We ran r2SCAN meta-GGA on Ag15ZnIn4 (P4/mmm) and found that its nearest-neighbour spacing d(Ag–Ag) is 2.83 Å, its distance between the nearest silver and zinc atoms is 2.83 Å and its distance between the nearest silver and indium atoms is 2.95 Å. When Bi3In5S12 (Ia-3d) is calculated with r²SCAN+rVV10, the mean Bi Bader volume is 22.1 Å³, the mean In Bader volume is 17.5 Å³ and the mean S Bader volume is 27.8 Å³. When beta-silicon nitride (+2% uniaxial strain along [0001], other dimensions held) is calculated with DD-r²SCANH, the theoretical direct band gap is 6.892 eV. In experiments on unstrained Si3N4 (cubic spinel, Fd-3m), the band gap is 4.8 eV (powder, soft X-ray absorption and emission spectroscopy). We ran r2SCAN meta-GGA on Hf6NiP2 (P-62m) and found that its R(450 nm) is 48 %, its R(550 nm) is 50 %, its R(633 nm) is 58 % and its R(650 nm) is 58 %.